First-principles data

With r²SCAN, we obtain for Ge2ON2 (space group Cmc21) a volume of 13.8 Å³ per atom. Experimentally, it has a volume of 13.68 Å³/atom (diffraction).